{"compound": "Hf2CP", "space_group": "P63/mmc", "method": "r2SCAN meta-GGA", "remark": "without LO-TO splitting", "top zone-centre optical mode [cm⁻¹]": 526}
{"compound": "Nb2Ir2GaSb", "space_group": "I-42d", "method": "r2SCAN meta-GGA", "remark": "without LO-TO splitting", "top zone-centre optical mode [cm⁻¹]": 257}
{"compound": "AgHg2GaS4", "space_group": "I-42m", "method": "r2SCAN meta-GGA", "remark": "without LO-TO splitting", "top zone-centre optical mode [cm⁻¹]": 332}
{"compound": "CuGaSiO4", "space_group": "Imma", "method": "GGA-PBEsol", "remark": "without LO-TO splitting", "top zone-centre optical mode [cm⁻¹]": 856}
{"compound": "InSbS4", "space_group": "Imma", "method": "r2SCAN meta-GGA", "remark": "without LO-TO splitting", "top zone-centre optical mode [cm⁻¹]": 329}
{"compound": "ZnInCrSe4", "space_group": "Imma", "method": "r2SCAN meta-GGA", "remark": "without LO-TO splitting", "top zone-centre optical mode [cm⁻¹]": 269}
{"compound": "Ga4PAs3", "space_group": "P-43m", "method": "r2SCAN meta-GGA", "remark": "without LO-TO splitting", "top zone-centre optical mode [cm⁻¹]": 343}
{"compound": "YPSe3S", "space_group": "P-1", "method": "r2SCAN+rVV10", "remark": "without LO-TO splitting", "top zone-centre optical mode [cm⁻¹]": 520}
{"compound": "CaPd2", "space_group": "Imma", "method": "r2SCAN meta-GGA", "remark": "without LO-TO splitting", "top zone-centre optical mode [cm⁻¹]": 211}
{"compound": "Ti4CuC2Sb", "space_group": "P-6m2", "method": "GGA-PBEsol", "remark": "without LO-TO splitting", "top zone-centre optical mode [cm⁻¹]": 616}
{"compound": "CsCaH2F", "space_group": "P4/mmm", "method": "r2SCAN meta-GGA", "remark": "without LO-TO splitting", "top zone-centre optical mode [cm⁻¹]": 1024}
{"compound": "MgRu2O6", "space_group": "P42/mnm", "method": "r2SCAN meta-GGA", "remark": "without LO-TO splitting", "top zone-centre optical mode [cm⁻¹]": 767}
{"compound": "MnSnVF6", "space_group": "P-31c", "method": "r2SCAN+U", "remark": "has imaginary modes; without LO-TO splitting", "top zone-centre optical mode [cm⁻¹]": 468}
{"compound": "LaOs2Ga2C", "space_group": "P4/mmm", "method": "HSE06 hybrid DFT", "remark": "without LO-TO splitting", "top zone-centre optical mode [cm⁻¹]": 518}
{"compound": "cubic perovskite BaMoO3", "space_group": "Pm-3m", "system": "+2.4% biaxial strain in the (001) plane", "method": "PET-MAD-S 1.6 (machine-learned potential)", "remark": "without LO-TO splitting", "top zone-centre optical mode [cm⁻¹]": 542}
{"compound": "Cs2Li2TiO4", "space_group": "P-1", "method": "r2SCAN meta-GGA", "remark": "without LO-TO splitting", "top zone-centre optical mode [cm⁻¹]": 774}
{"compound": "HfZr2TiN4", "space_group": "Pmm2", "method": "PET-OMat-S (machine-learned potential)", "remark": "without LO-TO splitting", "top zone-centre optical mode [cm⁻¹]": 542}
{"compound": "MgZn3Te4", "space_group": "R3m", "method": "PET-MAD-S 1.6 (machine-learned potential)", "remark": "without LO-TO splitting", "top zone-centre optical mode [cm⁻¹]": 291}
{"compound": "rock-salt GaN", "space_group": "Fm-3m", "experiment": "GaN (F-43m): highest zone-centre phonon 552 cm⁻¹", "method": "r2SCAN meta-GGA", "remark": "without LO-TO splitting", "top zone-centre optical mode [cm⁻¹]": 252}
{"compound": "LaFClI", "space_group": "R3m", "system": "(0001) biaxial strain, ε = +0.75%", "method": "rVV10", "remark": "without LO-TO splitting", "top zone-centre optical mode [cm⁻¹]": 286}
{"compound": "Ca2Pd3Ga", "space_group": "R-3m", "method": "GGA-PBEsol", "remark": "without LO-TO splitting", "top zone-centre optical mode [cm⁻¹]": 247}
{"compound": "AgAlSiSe4", "space_group": "I-4", "method": "MACE-MPA-0 (machine-learned potential)", "remark": "without LO-TO splitting", "top zone-centre optical mode [cm⁻¹]": 392}
{"compound": "AgCuAl4", "space_group": "R-3m", "method": "GGA-PBEsol", "remark": "without LO-TO splitting", "top zone-centre optical mode [cm⁻¹]": 287}
{"compound": "NbPt2Cu", "space_group": "Pmmm", "method": "HSE06 hybrid DFT", "remark": "without LO-TO splitting", "top zone-centre optical mode [cm⁻¹]": 223}
{"compound": "Mo3W5", "space_group": "Pmm2", "method": "PET-OMAD-S (machine-learned potential)", "remark": "without LO-TO splitting", "top zone-centre optical mode [cm⁻¹]": 266}
{"compound": "MgZr3Pt2", "space_group": "P4/mmm", "method": "GGA-PBEsol", "remark": "without LO-TO splitting", "top zone-centre optical mode [cm⁻¹]": 281}
{"compound": "HfTiSi2O8", "space_group": "I-4m2", "method": "r2SCAN meta-GGA", "remark": "without LO-TO splitting", "top zone-centre optical mode [cm⁻¹]": 1069}
{"compound": "Ti2AgAl3", "space_group": "Cmmm", "system": "(010) biaxial strain, ε_∥ = +1.5%, ε_⊥ = 0", "method": "PET-OMat-S (machine-learned potential)", "remark": "without LO-TO splitting", "top zone-centre optical mode [cm⁻¹]": 311}
{"compound": "La3YFe4O12", "space_group": "Pm", "method": "r2SCAN+U", "remark": "without LO-TO splitting", "top zone-centre optical mode [cm⁻¹]": 660}
{"compound": "BaB2Te2S6", "space_group": "P-1", "method": "r2SCAN+rVV10", "remark": "has imaginary modes; without LO-TO splitting", "top zone-centre optical mode [cm⁻¹]": 973}
{"compound": "NbRu5Ge4", "space_group": "P4/mmm", "method": "PET-OMat-S (machine-learned potential)", "remark": "without LO-TO splitting", "top zone-centre optical mode [cm⁻¹]": 273}
{"compound": "MnPt2", "space_group": "Immm", "method": "GGA-PBEsol", "remark": "not the ground state; without LO-TO splitting", "top zone-centre optical mode [cm⁻¹]": 226}